Simulation summary

compound, space group, theory, remark, result, experiment
titanium sulfide (Ti₅S₈), Pm, HSE06, -, max abs(m) in Ti atomic spheres 0.85 μ_B, -
Mn₂(CO₃)₃, P1, HSE06, -, max abs(m) in Mn atomic spheres 3.39 μ_B, -
C₁₈H₄CuF₁₀N₂O₄, P1̄, HSE06, -, max abs(m) in Cu atomic spheres 0.73 μ_B, -
calcium cerium protactinium phosphide (Ca₃Ce₂PaP₆), C2/m, HSE06, -, max abs(m) in Ce atomic spheres 0.78 μ_B, -
cesium silver fluoride (CsAgF₃), I4/mcm, HSE06, -, max abs(m) in Ag atomic spheres 0.57 μ_B; max abs(m) in F atomic spheres 0.10 μ_B, -
barium vanadium oxide (Ba₃VO₅), I4/mcm, HSE06, -, max abs(m) in V atomic spheres 0.72 μ_B, -
C₂₆H₂₈Cl₂CuN₄O₈, P1̄, HSE06, -, max abs(m) in Cu atomic spheres 0.69 μ_B, -
zinc vanadium oxide (Zn₃V₉O₁₆), C2, HSE06, -, max abs(m) in V atomic spheres 1.81 μ_B, -
VBr₂Cl, Cmcm, HSE06, -, max abs(m) in V atomic spheres 1.74 μ_B, -
thulium copper oxide (Tm₂Cu₂O₅), Pna2₁, HSE06, 4f moments left out, max abs(m) in Cu atomic spheres 0.72 μ_B; max abs(m) in O atomic spheres 0.14 μ_B, -
barium chromium oxide (Ba₃Cr₂O₈), Cc, HSE06, -, max abs(m) in Cr atomic spheres 0.77 μ_B, -
tin vanadium fluoride (SnVF₅), Immm, HSE06, -, max abs(m) in V atomic spheres 1.53 μ_B, -
zinc cobalt tin fluoride (ZnCoSnF₆), P312, HSE06, -, max abs(m) in Co atomic spheres 2.66 μ_B, -
Cs3KV2Br9, C2/m, HSE06, -, max abs(m) in V atomic spheres 2.50 μ_B, -
KNiGa₂(PO₄)₃·2H₂O, C2/c, HSE06, -, max abs(m) in Ni atomic spheres 1.74 μ_B, -
LiBa2OsO6, Fm-3m, HSE06, -, max abs(m) in Os atomic spheres 0.43 μ_B, -
TlOs(SO₄)₂, C2/m, HSE06, -, max abs(m) in Os atomic spheres 0.55 μ_B, -
calcium manganese tungsten oxide (Ca₂MnWO₆), R3, HSE06, -, max abs(m) in Mn atomic spheres 4.15 μ_B, "Ca2MnWO6 (P21/c): ordered moment 4.91 μB (for Mn, 1.9 K, neutron powder diffraction)"
barium yttrium zirconium oxide (Ba₂YZrO₆), Fm3̄m, HSE06, -, max abs(m) in O atomic spheres 0.18 μ_B, -
calcium silver magnesium fluoride (CaAgMgF₆), P4₂nm, HSE06, -, max abs(m) in Ag atomic spheres 0.65 μ_B, -
KSn2VBr8, P-1, HSE06, -, max abs(m) in V atomic spheres 1.84 μ_B, -
potassium manganese fluoride (K₄Mn₃F₁₀), I4/mmm, HSE06, -, max abs(m) in Mn atomic spheres 4.24 μ_B, -
rubidium nickel palladium oxide (Rb₂NiPd₂O₆), C2/m, HSE06, -, max abs(m) in Ni atomic spheres 1.71 μ_B, -
barium nickel osmium oxide (Ba₃NiOs₂O₉), P3̄m1, HSE06, -, max abs(m) in Ni atomic spheres 1.76 μ_B; max abs(m) in Os atomic spheres 1.31 μ_B; max abs(m) in O atomic spheres 0.18 μ_B, -
barium copper osmium oxide (Ba₂CuOsO₆), I4/mmm, HSE06, -, max abs(m) in Os atomic spheres 0.90 μ_B; max abs(m) in Cu atomic spheres 0.79 μ_B; max abs(m) in O atomic spheres 0.16 μ_B, -
CaLaCuFeO₆, Pc, HSE06, -, max abs(m) in Fe atomic spheres 3.31 μ_B; max abs(m) in Cu atomic spheres 0.93 μ_B, -
LiCr2SbO6, R3, HSE06, -, max abs(m) in Cr atomic spheres 2.50 μ_B, -
Ba2CeScO6, I4/m, HSE06, -, max abs(m) in O atomic spheres 0.24 μ_B, -
barium calcium gallium telluride (Ba₂CaGaTe₅), Cmc2₁, HSE06, -, max abs(m) in Te atomic spheres 0.35 μ_B, -
K₂Co(CO₃)₂·4H₂O, P2₁/c, HSE06, -, max abs(m) in Co atomic spheres 2.65 μ_B, -
BiCrBO₅, C2/c, HSE06, -, max abs(m) in Cr atomic spheres 1.76 μ_B; max abs(m) in O atomic spheres 0.13 μ_B, -
Ca₄Mg₃FeSi₈O₂₄, P1, HSE06, -, max abs(m) in Fe atomic spheres 3.45 μ_B, -